Calculated properties

Crystal	Space group	System	Functional	Remark	Result	measured
triclinic C₁₆H₁₂NiO₁₂	No. 2	-	r2SCAN+rVV10	-	principal EFG component Vzz at the Ni site -1.12 ×10²¹ V/m²; nickel electric field gradient (EFG) asymmetry parameter 0.92; absolute value of the nuclear quadrupole coupling constant of nickel 4.37 MHz; highest NQR transition frequency for Ni 2.48 MHz	-
Mo(110) on Ga2O3(0001) (corundum structure)	-	-	r2SCAN+rVV10	this method failed a lab check: a work of adhesion's change between two substrates	ideal work of separation 1.82 J/m²; Wad (capped at 2γ_metal) 1.82 J/m²; contact angle θ 117 deg	-
amorphous Ga2O3	-	Zr on Ga's site, mean over sites, Fermi level at the valence band's top, against ω-Zr and α-Ga	DFT (r2SCAN)	the same calculation in HSE06 failed its lab check; a learned potential made the glass; only 2 of 6 sites gave a value	E_form for charge state -1 0.33 eV	-
(110) cubic CuInPdTi surface	No. 216	4.4 Å thick layer	DFT-PBEsol	-	WF 4.4 eV	-
tetragonal Ba₂F₂GeTe₂	No. 115	-	hybrid DFT (HSE06)	-	calculated smallest valence-to-conduction band separation at the same k-point 1.63 eV; calculated SOC-corrected band gap 0.86 eV; calculated spin-orbit-corrected direct band-gap energy 1.58 eV	-
rhombohedral Mg₃O₈V₂	No. 166	Mg-site Li (Li(Mg)), optimal growth conditions for forming the defect	r2SCAN with HSE06 band edges	further charges may be stable	defect formation energy with EF halfway between the VBM and CBM 1.03 eV	-
tetragonal Ag₄CaY₅	No. 123	-	DFT (r2SCAN)	-	worst-axis resistivity scaling figure of merit ρ0 × λ 45.4 ×10⁻¹⁶ Ω m²	-
tetragonal F₅Rb₂Zn	No. 123	-	DFT (r2SCAN)	-	effective mass of holes in the a–b plane 25 m_0; c-axis hole effective mass 0.81 m_0	-
RhAl7	Fm-3m	-	DFT (r2SCAN)	-	principal EFG component Vzz at the Rh site 0.00 ×10²¹ V/m²	-
monoclinic GaNi₄Ti	No. 12	-	DFT (r2SCAN)	-	minimum Ni–Ga interatomic distance 2.50 Å; dNN(Ni–Ni) 2.50 Å; minimum Ti–Ni interatomic distance 2.50 Å	-
HgIr2S4	Fd-3m	-	DFT (r2SCAN)	-	vibrational free energy at 50 K 44 meV per atom; vibrational free energy at 100 K 41 meV per atom; vibrational free energy at 200 K 26 meV per atom; vibrational free energy at 298 K 2 meV per atom; vibrational free energy at 600 K -113 meV per atom; vibrational free energy at 1000 K -323 meV per atom	-
MgAu on top of Ge (001)	-	-	DFT (r2SCAN)	-	areal energy density of the interface 0.82 J/m²	-
monoclinic C₁₀H₁₅N₅O₄	No. 4	-	r2SCAN+rVV10	-	atomic volume 8 Å3/atom	-
triclinic C₉H₉NO₂	No. 2	-	hybrid DFT (HSE06)	-	calculated band gap 4.0 eV	-
matsubaraite (O₂₂Si₄Sr₄Ti₅)	No. 12	temp. 600 K	DFT (r2SCAN)	-	lattice thermal conductivity κL in the a direction 2.1 W/(m K); lattice thermal conductivity κl in the b direction 3.4 W/(m K); κL along c 2.1 W/(m K)	-
tetragonal CoFeP	No. 129	-	DFT (r2SCAN)	-	volume-normalised absorption cross-section of a small spherical particle in water over 400–700 nm 11 μm²/μm³; volume-normalised absorption cross-section of a small spherical particle in water over 700–1350 nm 2.8 μm²/μm³	-
CdCl2-type Cl₂Co	-	temp. 600 K	r2SCAN+U+rVV10	-	median phonon group velocity (heat-carrying modes, κ_max direction) 2.4 km/s; median lifetime of heat-carrying phonons along the direction of highest thermal conductivity 2.3 ps	-
tetragonal PdScZr	No. 99	-	DFT (r2SCAN)	-	bulk modulus 102 GPa	-
Sr2ZnSn2OS6	P-421m	on the r2SCAN structure	r2SCANh	-	calculated band gap 3.1 eV	band gap 3.52 eV
L12 FeNi₃	-	-	DFT (r2SCAN)	-	real part of the dielectric function at 633 nm -15; imaginary part of the relative permittivity at 633 nm 35	-
orthorhombic Cd₄S₃Se	No. 31	antisite Se on the Cd sublattice (Se(Cd)), 4b (0.24 0.66 0.98), allowed μi giving the lowest defect E_form	r2SCAN+rVV10 with HSE06 band edges	further charges may be stable	defect formation energy with EF halfway between the VBM and CBM 1.73 eV	-
tetragonal CdO₅Zn₄	No. 119	O-site F (F(O)), defect at 4f (0, 0.5, 0.06), synthesis conditions under which it forms most readily	r2SCAN with HSE06 band edges	further charges may be stable	formation energy in the +1 charge state with the Fermi level at the valence band maximum -1.56 eV	-
triclinic C₂₂H₂₄CdCl₂N₈O₂S₂	No. 2	-	r2SCAN+rVV10	-	conduction-band effective mass 10° off the ac-plane normal 2.9 m_0; electron effective mass at 8° from the a axis 17 m_0	-
rhombohedral Se₂Zr	No. 166	-	rev-vdW-DF2	-	E_form -1.4 eV atom⁻¹	-
BaRa2In3Si3H3	R3	-	DFT-PBEsol	-	lowest zone-centre optic mode frequency (negative when imaginary) 58.32 cm-1	-
monoclinic Mg₂Zr	No. 12	-	DFT (r2SCAN)	-	colour parameter L* 82; a* (CIELAB colour) -1; CIELAB b* 1; chroma C* 1	-
kamchatkite ClCu₃KO₉S₂	No. 62	-	r2SCAN+U	-	E_form -1.4 eV atom⁻¹	-
orthorhombic CaFe₂O₄	No. 59	-	r2SCAN+U	-	average Bader charge of Ca 1.61 e; average Bader charge of Fe 1.88 e; average Bader charge of O -1.34 e	-
tetragonal GeHg₂P₄Sn	No. 82	-	DFT (r2SCAN)	-	atomic volume 24 Å3/atom	-
tetragonal Cu₂MgSnTe₄	No. 82	free carriers (electrons)	r2SCAN + SOC	The undoped crystal's own electrons and holes change the coefficient by 10 μV/K or more up to 10¹⁹ per cm³ at 300 K, up to 10¹⁹ at 600 K and up to 10²⁰ at 900 K, and the second set's often at heavier doping and lower temperature too. Those values hang on the gap, and on giving electrons and holes the same relaxation time. r2SCAN usually makes a gap too narrow. HSE06 gives these bands a gap of 0.54 eV	maximum power factor divided by relaxation time at 600 K with a Seebeck coefficient magnitude of at least 100 μV/K 13 ×10¹⁰ W/(m K² s); maximum power factor divided by relaxation time at 900 K with a Seebeck coefficient magnitude of at least 100 μV/K 26 ×10¹⁰ W/(m K² s)	-
LaIrAsF	P4/nmm	-	DFT (r2SCAN)	-	ħω_p 1.10 eV; root-mean-square Fermi velocity 2.44 ×10⁵ m/s; ρ·λ 105 ×10⁻¹⁶ Ω m²; minimum plasma frequency 0.88 eV; largest principal value of ωp 1.20 eV; resistivity–mean free path product along the best axis 86.1 ×10⁻¹⁶ Ω m²	-
ZrRhP	Pnma	-	DFT (r2SCAN)	-	bulk modulus 210 GPa	-